Simulation summary

According to HSE06 hybrid DFT, MgCN2 [P63/mmc] has a calculated smallest direct band-gap energy Eg,dir of 5.45 eV, a ρ_calc of 2.45 g cm⁻³ and a decomposition energy (negative if stable) of -266 meV/atom. According to HSE06 hybrid DFT, Rb2PdF5 [No. 123] has a magnetic moment of 0.00 μB/atom. According to r2SCAN meta-GGA, Cs2MgSnBr6 [No. 225] has a maximum phonon frequency ω_max at the Gamma point (no NAC) of 209 cm⁻¹, a frequency ω of the phonon with the highest Raman intensity of 77 cm⁻¹, a Raman scattering efficiency of the strongest peak above 50 cm⁻¹ of 1104.4 10⁻⁹ per cm and steradian, a total Raman dS/dΩ (non-LO modes with ω > 50 cm⁻¹) of 1279.7 10⁻⁹ per cm and steradian and an area fraction of the strongest peak in the Raman spectrum of 86 %. According to r2SCAN meta-GGA, Cu2ZnSnS4 [No. 31] has an enthalpy of formation of -0.57 eV atom⁻¹. As measured, Cu2ZnSnS4 (I-4) has a formation enthalpy of -467.6 kJ/mol. According to WC, AgZnN [No. 216] has a volume per atom of 13.1 Å³ per atom. According to PBEsol with the coupling to phonons, LiMgPtSn [No. 216] has a linear specific heat coefficient of 3.36 mJ/(mol K²). At the r2SCAN meta-GGA level, TiNbC2 [No. 123] shows a ρ_calc of 6.37 g cm⁻³, a cohesion energy of 7.43 eV atom⁻¹ and a N(EF) of 0.30 per eV per atom. At the r2SCAN+rVV10 level, In5Te6Cl3 [Pm] shows an enthalpy of formation of -0.68 eV atom⁻¹. According to r2SCAN+rVV10, LaPtH4 [No. 71] has a spin polarization P of the electric current (P < 0 for minority spin) of 0.0 %, an RMS Fermi velocity vF,rms of 3.99 10⁵ m/s, a ħω_p (minimum over directions) of 2.44 eV, an electron mean free path–resistivity product λρ_0 of 19.6 10⁻¹⁶ Ω m², a minimum ρλ over the transport axes of 13.6 10⁻¹⁶ Ω m² and a worst-axis ρλ product of 30.4 10⁻¹⁶ Ω m². At the r2SCAN+rVV10 level, InGaS3 [Cmc21] shows a highest hole effective mass in any crystal direction of 2.56 m0, a separation ΔE between the top valence band and the next lower band at the hole band edge of 0.51 eV, a smallest splitting between the lowest and next conduction bands near the conduction band minimum of 0.52 eV, a minimum splitting between the top two valence bands near the VBM of 0.02 eV and an avg. intralayer hole eff. mass of 1.56 m0. According to HSE06 hybrid DFT, zinc-blende AlP [F-43m] (+3.6% shear strain between [110] and [001]) has a calculated band gap Eg of 2.11 eV. As measured, unstrained AlP (F-43m) has a band gap of 2.42 eV (298 K). According to r2SCAN meta-GGA, LaAuAl [No. 44] (wavelength: 633, thickness: 10) has a smallest eigenvalue of the plasma frequency tensor of 2.67 eV, a power reflection coefficient at 633 nm of 51 %, a plasmonic quality factor −ε1/ε2 at 633 nm of 0.00, a CIE 1976 lightness (L*) of 77, a CIELAB red–green component of -1 and a b* of -1. According to r2SCAN+rVV10, Cs2LiCrCl6 [No. 164] has an enthalpy of formation of -2.09 eV atom⁻¹. At the HSE06 hybrid DFT level, KSiBH6 [No. 160] shows a calculated band gap Eg of 6.13 eV. According to r2SCAN meta-GGA, LiMg3Mn2Te6 [No. 1] has a maximum on-site magnetic moment of 4.30 μB, a magnetization of 0.27 T, a modulus of the electron spin polarization P(EF) of 100 % and an energetic preference for ferromagnetism over the lowest-lying alternative ordering of 26 meV per magnetic atom. At the an optimally tuned hybrid (PBE-based, with a spin-orbit correction) level, BaCd(SO4)2 [C2] shows a min. direct gap minus Eg (optimally tuned hybrid DFT) of 0.17 eV.